## hexagonal close-packed rhenium
DFT (LDA) results
theoretical bandgap energy: 0.00 eV
experiment: band gap = 0 eV (a metal, no gap)

## thortveitite-type indium pyrosilicate
hybrid DFT (HSE06) results
theoretical bandgap energy: 4.72 eV

## Co2Cu2InTl in P-6m2
AM05 results
theoretical bandgap energy: 0.00 eV

## rhombohedral FeIK2O6 in R-3m
DFT (r2SCAN) results
theoretical bandgap energy: 1.17 eV

## Sc3In2AlN6 in C2/m
PBE0 results
theoretical bandgap energy: 3.57 eV

## orthorhombic strontium cadmium arsenide Sr2CdAs2 in Cmc21
hybrid DFT (HSE06) results
theoretical bandgap energy: 1.25 eV

## cubic calcium difluoride, +4.5% isotropic strain within the (001) plane
PBE0@PBE results
theoretical bandgap energy: 9.60 eV
experiment: unstrained CaF2 (Fm-3m): band gap = 12.0 eV

## tetragonal intermetallic Ta3Ru2W in P4/mmm
AM05 results
theoretical bandgap energy: 0.00 eV